Calculated properties

We ran r2SCAN meta-GGA on monoclinic Ti2Sc4Ge3N3 (space group C2/c, #15) and found that its zz component of the Ti electric-field-gradient tensor in its principal axis system is 1.72 ×10²¹ V/m², its η_Q(Ti) is 0.32, its absolute value of the nuclear quadrupole coupling constant of titanium is 10.3 MHz and its frequency of the uppermost Ti NQR line is 2.18 MHz.
We ran r2SCAN meta-GGA on orthorhombic ZnLa3Ge3 (space group Imm2, #44) and found that its C11 is 135 GPa, its C12 is 47.1 GPa, its C13 is 30.4 GPa, its C22 is 111 GPa, its C23 is 39.6 GPa and its C33 is 136 GPa.
We ran SevenNet-l3i5 (machine-learned potential) on tetragonal Pd5Y2Si2 (space group P4/mmm, #123) and found that its C44 is 45.06 GPa, its Poisson's ratio (Voigt–Reuss–Hill average) is 0.364, its v_L (polycrystal) is 4.746 km/s, its polycrystalline transverse sound velocity is 2.195 km/s and its elastic Debye temperature θ_D is 282.8 K.
When a (21-31) slab of hexagonal Zn3Cu2Ba (space group P6/mmm, #191) is calculated with r²SCAN+rVV10, the WF is 3.05 eV.
When U(C2O4)2·2H2O (space group C2/c) is calculated with r²SCAN+rVV10, the C11 is 33.8 GPa, the C12 is 16.1 GPa, the C13 is 25.7 GPa, the C22 is 81.8 GPa, the C23 is 90.7 GPa and the C33 is 112 GPa.
When electrons in the conduction band of cubic NiTmSb (space group F-43m, #216) is calculated with HSE06 hybrid DFT, the Seebeck coefficient S at T = 900 K and doping concentration 1e+18 cm⁻³ is 42 μV/K, the Seebeck coefficient S at T = 900 K and doping concentration 1e+19 cm⁻³ is -83 μV/K, the Seebeck coefficient S at T = 900 K and doping concentration 1e+20 cm⁻³ is -287 μV/K and the Seebeck coefficient S at T = 900 K and doping concentration 1e+21 cm⁻³ is -124 μV/K.
We ran r²SCAN+rVV10 on trigonal AgMgTmSb2 (space group P3m1, #156) (remark: 4f moments left out) and found that its total magnetic moment per atom is 0.00 μ_B/atom.
When tetragonal Al4V (space group I4/m, #87) is calculated with PET-OMat-S (machine-learned potential), the shear modulus (VRH average) is 47.65 GPa, the E_VRH is 122.9 GPa, the C11 is 136.0 GPa, the C12 is 72.11 GPa, the C13 is 79.74 GPa and the C33 is 142.6 GPa.
When a (001) slab of monoclinic WScN3 (space group P21/m, #11) (15.0 Å thick film) is calculated with MS2, the calculated band-gap energy is 1.86 eV.
We ran GGA-PBEsol on monoclinic Au3Cu3Pt2 (space group P2/m, #10) (superlattice with 1/1 periodicity) and found that its heat of formation is -0.08 eV atom⁻¹.
When hexagonal BeLiRbF4 (space group P63, #173) is calculated with r2SCAN meta-GGA, the calculated E_g (direct) is 7.85 eV.
When Hg3Cd2S5 (space group R-3m) is calculated with HSE06 hybrid DFT, the calculated band-gap energy is 0.00 eV.
We ran r²SCAN with HSE06 band edges on a ZrNi2Si2/ZnO(10-10) stack (remark: this method failed its lab check) and found that its n-type Schottky barrier height is -0.11 eV and its p-type Schottky barrier height is 2.61 eV.
We ran HSE06 hybrid DFT on monoclinic C4H6CuN8 (space group P21/c, #14) and found that its calculated band-gap energy is 3.87 eV.
We ran r²SCAN with hybrid band edges on amorphous Ti0.8Ho0.2O1.16N0.5 on 4H-SiC (remark: a learned potential made the glass; 4f levels left out) and found that its valence-band offset ΔE_v (barrier for holes) is 1.082 eV.
We ran LAK on chalcopyrite FeAgSe2 and found that its heat of formation is -0.39 eV atom⁻¹.
We ran HSE06 + SOC on electrons in the conduction band of tetragonal Sr2OTe (space group P4/nmm, #129) and found that its Seebeck coefficient S at T = 300 K and doping concentration 1e+18 cm⁻³ is -382 μV/K, its Seebeck coefficient S at T = 300 K and doping concentration 1e+19 cm⁻³ is -193 μV/K and its Seebeck coefficient S at T = 300 K and doping concentration 1e+20 cm⁻³ is -59 μV/K.
When Hf5RuZn4 (space group P4/mmm) is calculated with r2SCAN meta-GGA, the C11 is 200 GPa, the C12 is 112 GPa, the C13 is 114 GPa, the C33 is 173 GPa, the C44 is 83.1 GPa and the C66 is 91.9 GPa.
We ran r2SCAN meta-GGA on orthorhombic Sc2CaO4 (space group Cmcm, #63) and found that its incompressibility is 162 GPa.
We ran r²SCAN + SOC on holes in Bi2ZnO4 (space group C2/m) and found that its peak relaxation-time-normalized power factor at 300 K with S at least 100 μV K⁻¹ in absolute value is 4.6 ×10¹⁰ W/(m K² s).
When tetragonal Zn9Au2Sr (space group I41/amd, #141) is calculated with r2SCAN meta-GGA, the N(E_F) is 0.31 per eV per atom.
We ran r2SCAN meta-GGA on tetragonal SnAgTi2 (space group P4/mmm, #123) and found that its zz component of the Sn electric-field-gradient tensor in its principal axis system is -12.2 ×10²¹ V/m² and its η_Q(Sn) is 0.00.
When rhombohedral K2H6PbO6 (space group R-3, #148) is calculated with GGA-PBEsol (remark: doubtful: it relaxed to a cell whose proportions differ from the given one's by over 8%), the lowest optical phonon frequency at Γ (imaginary shown as negative) is 76.14 cm⁻¹, the mean electronic dielectric constant ε_∞ is 3.228, the isotropically averaged refractive index n(λ → ∞) is 1.797 and the extraordinary minus ordinary refractive index is 0.046.
When Ni3Si2 (Cmc21) is measured, the density is 6.72 g/cm³ (X-ray). We ran r2SCAN meta-GGA on orthorhombic Ni3Si2 (space group Fdd2, #43) and found that its crystallographic density D_x is 7.19 g/cc.
When Pd7Cd (space group Fm-3m) is calculated with GGA-PBEsol, the lowest optical phonon frequency at Γ (imaginary shown as negative) is 97.35 cm⁻¹.
We ran r2SCAN meta-GGA on Ta2O5–Al2O3 glass (70 mol% Ta2O5, 30 mol% Al2O3) (remark: a learned potential made the glass) and found that its static dielectric constant is 13.227.
When monoclinic InFeCsF6 (space group C2, #5) is calculated with r²SCAN+U, the n-type DOS effective mass is 0.40 m₀, the conduction band effective density of states N_c at 300 K is 6.4e+18 cm^-3, the energy separation to the next conduction band of the same spin is 3.18 eV, the ΔE from CBM to opposite-spin CBM is 0.12 eV, the hole DOS mass m_dh is 24 m₀ and the effective density of states in the valence band at 300 K is 2.9e+21 cm^-3.
When c-BN(110) on top of Ti(0001) is calculated with r²SCAN+rVV10 (remark: an idealized interface; this method failed its lab check), the inverse interfacial capacitance density at fixed ionic positions is -1.6 m²/F and the interface contribution to EOT (frozen ions) is -0.6 Å.
We ran r2SCAN meta-GGA on ScMgAu2Si2 (space group P-6m2) and found that its heat of formation is -0.61 eV atom⁻¹.
When CaYV2O6 (space group P21) is calculated with r²SCAN+U, the n-type DOS effective mass is 10 m₀, the conduction band effective density of states N_c at 300 K is 8.5e+20 cm^-3, the energy separation to the next conduction band of the same spin is 0.04 eV, the effective mass of a hole (m*_h) is 6.3 m₀, the hole DOS mass m_dh is 11 m₀ and the effective density of states in the valence band at 300 K is 9e+20 cm^-3.
We ran r2SCAN meta-GGA on NaYIrO4 (space group Amm2) (remark: the magnetic order is undecided) and found that its largest atomic magnetic moment is 0.53 Bohr magnetons, its spontaneous magnetization is 0.03 T, its magnitude of the spin polarisation of the Fermi-level density of states is 13 % and its energy change from FM to the most stable non-FM ordering is -1 meV per magnetic atom.
In the lab, CeS2 (Pnma) shows a volume of 22.42 Å³/atom (diffraction). When CeS2 (space group Fm-3m) is calculated with GGA-PBEsol, the V/N is 22.5 Å3/atom.